Simulation summary

## HgPbTe$_2$ [C2]
MACE-MPA-0 (machine-learned potential) results
ΔE$_f$: -0.21 eV atom⁻¹

## MoScSi [P$\bar{6}$2m]
PBEsol results
rigidity modulus: 68 GPa
tensile modulus: 178 GPa

## L12 Pt$_3$Ti [Pm$\bar{3}$m], uniaxial strain ε = -1% along [001]
PBEsol+DMFT results
largest long-lived d-shell local moment in the paramagnetic state: 0.092 μB
largest instantaneous d-electron local moment: 1.553 μB
quasi-particle mass in units of the bare band mass: 1.080

## La$_6$GeP$_2$Te$_3$ [C2/m]
r2SCAN+rVV10 results
bulk modulus K: 66 GPa

## Rb3P6N11 [P4132]
r2SCAN shifted to the HSE06 gap results
direct optical absorption onset E$_{onset}$ at 10 μm⁻¹: 6.61 eV
direct-transition absorption coefficient α(589 nm): 0.00 per μm
theoretical maximum power conversion efficiency of a 0.5 μm thick solar cell from direct absorption: 0.0 %

## NbHfC$_2$ [P4/mmm]
r²SCAN results
bulk modulus K: 279 GPa

## Y4Ga2O [I4/mmm]
r²SCAN results
net magnetic moment μ: 0.00 Bohr magnetons per atom

## cobalt(II) selenide, nanosheet, two monolayers stacked with a 180° twist, selenium above selenium
HSEsol results
calculated bandgap: 0.00 eV

## carbon dioxide-III [Cmce], uniaxial strain ε = -2.4% along [100]
PET-OMAD-S+D3(BJ) (machine-learned potential) results
volume: 14.7 A^3/atom
experiment: unstrained CO2 (Pa-3): volume 14.82 Å³/atom (150 K, diffraction)

## VS$_2$O$_8$Cl [C2/m]
r2SCAN+rVV10 results
effective mass of electrons: 2.90 mₑ

## ZnPtTi [P$\bar{3}$m1]
r²SCAN results
density of states at the Fermi energy including spin-orbit interaction: 0.31 per eV per atom
binding energy per atom relative to free atoms (SOC included): 4.52 eV atom⁻¹

## CuLaO$_2$ [P6$_3$/mmc]
HSE06+BSE results
remark: doubtful
binding energy E$_b$ of the lowest-energy direct exciton: 0.745 eV
lowest bright exciton energy: 3.367 eV
n at 589 nm including e–h interaction: 2.289

## AuSr$_2$F$_6$ [Cmce]
r²SCAN results
C$_{44}$: 29.3 GPa
C$_{55}$: 26.7 GPa
C$_{66}$: 27.0 GPa

## Pb$_4$Na$_3$CsCl$_{12}$ [Im$\bar{3}$]
r2SCAN+rVV10 results
minimum Na–Cl interatomic distance: 2.73 Å
minimum Pb–Cl interatomic distance: 2.86 Å
minimum Cs–Cl interatomic distance: 3.80 Å

## (NH$_4$)$_3$KCu$_2$Cl$_8$·4H$_2$O [P$\bar{4}$]
r2SCAN+U+rVV10 results
ΔE$_f$: -0.91 eV atom⁻¹

## Zn$_2$CdMg$_3$O$_6$ [P3m1]
SevenNet-l3i5 (machine-learned potential) results
ΔE$_f$: -1.94 eV atom⁻¹

## Ca12P5N2 [C2/m]
r2SCAN+rVV10 results
Ca 3d PDOS at E$_F$ (states/eV/Ca atom): 0.26
P 3p PDOS at E$_F$ (states/eV/P atom): 0.094
N 2p PDOS at E$_F$ (states/eV/N atom): 0.047

## NbCu$_2$YSr$_2$O$_8$ [P4/mmm]
r²SCAN results
energy above the hull (EAH): 44 meV atom⁻¹
atomization energy per atom: 5.79 eV atom⁻¹
ρ: 5.83 g/cc

## C$_{15}$H$_{11}$NO$_4$ [P$\bar{1}$]
r2SCAN+rVV10 results
electron DOS effective mass: 4.1 mₑ
N$_c$ at 300 K: 2.1e+20 per cm³
splitting between the lowest and second-lowest conduction bands: 0.18 eV
effective hole mass: 3.4 mₑ
valence band DOS mass: 5.5 mₑ
valence band effective density of states N$_v$ at 300 K: 3.2e+20 per cm³

## Cu$_2$AgF$_8$ [I222]
r²SCAN results
energy above the hull (EAH): 132 meV atom⁻¹
atomization energy per atom: 3.05 eV atom⁻¹
ρ: 4.51 g/cc

## ZrHg$_3$Se$_2$Br$_6$ [P2$_1$/c]
r2SCAN+rVV10 results
ΔE$_f$: -0.93 eV atom⁻¹

## Ag2HgSeCl2 [Cmc21]
r2SCAN+rVV10 results
energy above the hull (EAH): 29 meV atom⁻¹
atomization energy per atom: 2.59 eV atom⁻¹
ρ: 6.56 g/cc
heat of formation with spin-orbit effects included: -0.518 eV atom⁻¹

## ScGeTe$_3$ [P2$_1$/m], neutral Ge monovacancy (V$_{Ge}$), germanium-rich environment
r2SCAN+rVV10 results
formation energy E$_f$: 1.58 eV

## PtNiZrMg [F$\bar{4}$3m]
r²SCAN results
C$_{abs}$/V of a small sphere in water (400–700 nm): 18 μm²/μm³
C$_{abs}$/V of a small sphere in water (700–1350 nm): 7.9 μm²/μm³